DFT results

Ni3AlZn2Ga in C2/m, no. 12 by GGA-PBEsol => ΔE_f -0.3 eV/atom
Sc2Zn3 in Cmcm, no. 63 by r²SCAN => ΔE_f -0.4 eV/atom
Ti2FeRh9 in P4/mmm, no. 123 by r²SCAN => ΔE_f -0.5 eV/atom
ordered Al0.5Ga1.5SeSTe in P1, no. 1 by MS-PBEl (remark: doubtful: it includes the strain energy of another functional's geometry) => ΔE_f -0.6 eV/atom
LiHfAu in P4/nmm, no. 129 by r²SCAN => ΔE_f -0.5 eV/atom
La3Sc3P2As3Sb in Cm, no. 8 by PET-MAD-S 1.6 (machine-learned potential) => ΔE_f -1.5 eV/atom
Ag2MoBr6 in R-3, no. 148 by BEEF-vdW (remark: doubtful: it includes the strain energy of another functional's geometry) => ΔE_f -0.6 eV/atom
C4H9NO3 in P212121 by r²SCAN+rVV10 => ΔE_f -0.5 eV/atom [observed: formation enthalpy -776.3 kJ/mol]